The electron affinity of nickel is 112 kJ/mol.

What is the electron affinity of neodymium? It is 9.4 kJ/mol.